Simulation summary

When GdKO2 in No. 166 is calculated with r2SCAN+U, at the ground state's structure, the estimated energy separation from the Ce³⁺ 5d state to the conduction band minimum is 0.17 eV.
We ran r²SCAN on RuMnLaP2 in No. 119 and found that its DOS near EF (about ±0.4 eV) is 0.654 states/eV per atom.
We ran r2SCAN with HSE06 band edges on a native O interstitial in hafnium zirconate in No. 4 (defect formation energy minimized over growth conditions) and found that its energy of defect formation with the Fermi level at the gap centre is 1.36 eV.
We ran r2SCAN shifted to the HSE06 gap on Al4CaS7 in No. 31 and found that its long-wavelength refractive index is 2.11, its ε∞ is 4.47, its refractive index n (λ = 589 nm) is 2.19, its birefringence Δn at long wavelengths is 0.015, its birefringence Δn at 589 nm is 0.016 and its reciprocal dispersive power is 22.
We ran r²SCAN on Sn5Yb3 in No. 63 and found that its ρ_calc is 8.74 g cm⁻³, its decomposition energy (negative if stable) is -9 meV/atom and its atomisation energy per atom is 3.39 eV/atom.
When MoMn2CaRa4O12 in No. 160 is calculated with r2SCAN+U shifted to the HSE06 gap, the ordinary index no at 589 nm (E ⊥ c) is 2.18 and the refractive index nc at 589 nm is 2.27.
We ran r²SCAN on AlKSi3O8 in No. 2 and found that its elastic stiffness C44 is 39.2 GPa, its elastic stiffness C55 is 18.3 GPa, its elastic stiffness C66 is 20.6 GPa, its elastic stiffness C14 is -0.4 GPa, its elastic stiffness C15 is 8.5 GPa and its elastic stiffness C16 is -1.1 GPa.
When MoTi3C4 in No. 166 is calculated with r²SCAN, the zz component of the Mo electric-field-gradient tensor in its principal axis system is -4.98 ×10²¹ V/m², the (Vxx − Vyy)/Vzz at the Mo site is 0.00, the modulus of the molybdenum nuclear quadrupole coupling e²Qq/h is 2.65 MHz and the Mo NQR frequency ν_NQR (highest line) is 0.795 MHz.
We ran r²SCAN on AgMg5Y in No. 63 and found that its yttrium 4d occupation number per atom is 2.7, its occupied Y 4d band center relative to the Fermi level is -1.48 eV, its silver 4d occupation number per atom is 9.8 and its occupied Ag 4d band center relative to the Fermi level is -5.53 eV.
We ran HSE on Zn2MgO3 in No. 156 (+2% equibiaxial strain in (0001)) and found that its theoretical VBM–CBM gap is 2.78 eV. In the lab, Zn2MgO3 (alloy, P63mc) shows a band gap of 3.99 eV (film, optical transmission).
We ran r2SCAN+rVV10 on Nb2Tl5S4Cl9 in No. 71 and found that its electron effective mass along a is 1.1 m₀ and its effective electron mass in the b direction is 1.8 m₀.
When Zr3CS3 in No. 11 is calculated with r²SCAN, the shear elastic modulus is 67.6 GPa, the E-modulus is 163 GPa, the ν is 0.21, the ρ_calc is 4.94 g cm⁻³, the bulk modulus is 91.1 GPa and the Ranganathan–Ostoja-Starzewski anisotropy index is 0.28.
We ran r2SCAN+U on MgMnSe2O8 in No. 119 and found that its modulus of the manganese nuclear quadrupole coupling e²Qq/h is 2.71 MHz and its Mn NQR frequency ν_NQR (highest line) is 0.814 MHz.
When Cs2Rb3InCl6 in C2/m is calculated with r2SCAN+rVV10, the volume per atom is 36.6 Å³/atom.
When AlAuSe2 in No. 84 is calculated with DFT-LDA, the theoretical VBM–CBM gap is 2.18 eV.
When a complex of a substitutional As impurity at the Ge site and a substitutional Si impurity at the Ge site in rutile germanium oxide in No. 136 is calculated with r²SCAN, the metastable (+/0) charge transition level above the VBM is 2.70 eV and the metastable (0/−) charge transition level above the VBM is 2.44 eV.
We ran r2SCAN+rVV10 shifted to the HSE06 gap on SnPb3Br6Cl2 in No. 12 and found that its direct absorption onset at α = 1 μm⁻¹ is 3.00 eV, its theoretical absorption onset energy minus bandgap is 0.22 eV, its direct absorption onset at α = 10 μm⁻¹ is 3.44 eV, its α_direct at λ = 589 nm is 0.00 per μm and its ideal solar cell efficiency η (thickness L = 0.5 μm, direct absorption) is 4.1 %.
We ran r²SCAN on In2CaF6 in No. 15 and found that its convex hull distance ΔE_hull is 30 meV/atom, its atomisation energy per atom is 4.40 eV/atom and its ρ_calc is 4.97 g cm⁻³.
We ran PET-MAD-S 1.6 (machine-learned potential) on Ga3PtCd3Ge2 in No. 189 and found that its shear modulus (VRH average) is 10.66 GPa, its Hill-averaged Young's modulus is 30.50 GPa, its C11 is 83.12 GPa, its C12 is 69.73 GPa, its C13 is 64.76 GPa and its C33 is 105.6 GPa.
We ran r2SCAN+rVV10 on C8H15AlN4O8P2 in No. 2 and found that its shear elastic modulus is 9.1 GPa, its E-modulus is 24.2 GPa, its ν is 0.32, its ρ_calc is 1.77 g cm⁻³, its bulk modulus is 20.5 GPa and its Ranganathan–Ostoja-Starzewski anisotropy index is 2.8.
When SrCa3V4O12 in Pm is calculated with r2SCAN+U, the elastic stiffness C11 is 302 GPa, the elastic stiffness C12 is 139 GPa, the elastic stiffness C13 is 120 GPa, the elastic stiffness C22 is 274 GPa, the elastic stiffness C23 is 117 GPa and the elastic stiffness C33 is 307 GPa.
We ran r²SCAN on SnCu3O4(100) in No. 8 (terminated by 3 O over CuO and, on the other side, terminated by Sn over 2 Cu) and found that its mean specific surface energy is 0.38 J/m2 and its average isotropic surface stress (positive = tensile) is 2.1 N/m.
When PtCo2W in No. 119 is calculated with r²SCAN, the plasma energy is 3.71 eV, the r.m.s. Fermi speed is 3.62 ×10⁵ m/s, the interconnect figure of merit ρλ is 14.8 ×10⁻¹⁶ Ω m², the min. plasma freq. is 3.04 eV, the maximum plasma frequency is 4.00 eV and the resistivity–mean free path product along the best axis is 12.6 ×10⁻¹⁶ Ω m².
When YS2H in No. 11 is calculated with r²SCAN, the yttrium 4d occupation number per atom is 1.7, the hydrogen 1s occupation number per atom is 0.5, the mean energy of the filled hydrogen 1s states measured from the valence band edge is -5.08 eV, the sulfur 3p occupation number per atom is 4.7 and the mean energy of the filled sulfur 3p states measured from the valence band edge is -2.05 eV.
When Fe4NiPd15 in P4/mmm is calculated with r2SCAN + spin-orbit coupling, the spin-only magnetisation is 0.81 T.
We ran r²SCAN on zirconium titanate in No. 88 and found that its wavenumber ν̃ of the most intense IR line is 583 1/cm, its highest infrared intensity among the vibrational modes is 3290 km/mol, its infrared intensity sum is 8758 km/mol and its highest longitudinal-optic (LO) polar mode frequency is 839 1/cm.
We ran r²SCAN on VUN2 in No. 62 and found that its worst-axis ρ0λ is 91.8 ×10⁻¹⁶ Ω m².
When RhSi2 in Fm-3m is calculated with PET-OMat-S (machine-learned potential), the softest optical mode frequency at q = 0 (negative if unstable) is 264.7 1/cm.
When NpMnBa3S6 in No. 167 is calculated with r2SCAN+rVV10, the modulus of the manganese nuclear quadrupole coupling e²Qq/h is 2.34 MHz, the Mn NQR frequency ν_NQR (highest line) is 0.703 MHz, the zz component of the S electric-field-gradient tensor in its principal axis system is -1.37 ×10²¹ V/m², the (Vxx − Vyy)/Vzz at the S site is 0.84, the modulus of the sulfur nuclear quadrupole coupling e²Qq/h is 2.30 MHz and the S NQR frequency ν_NQR (highest line) is 1.28 MHz.
We ran r2SCAN+U on PaCrBiO5 in No. 15 and found that its magnetic moment per atom is 0.00 μB/atom.
When SnRh5Ca2Si2 in No. 127 is calculated with r²SCAN, the imaginary part of the dielectric constant due to interband transitions at 3 eV is 9.8 and the imaginary part of the dielectric constant due to interband transitions at 5 eV is 7.7.
We ran r²SCAN on Sn2La in No. 63 and found that its ΔHf is -0.69 eV/atom.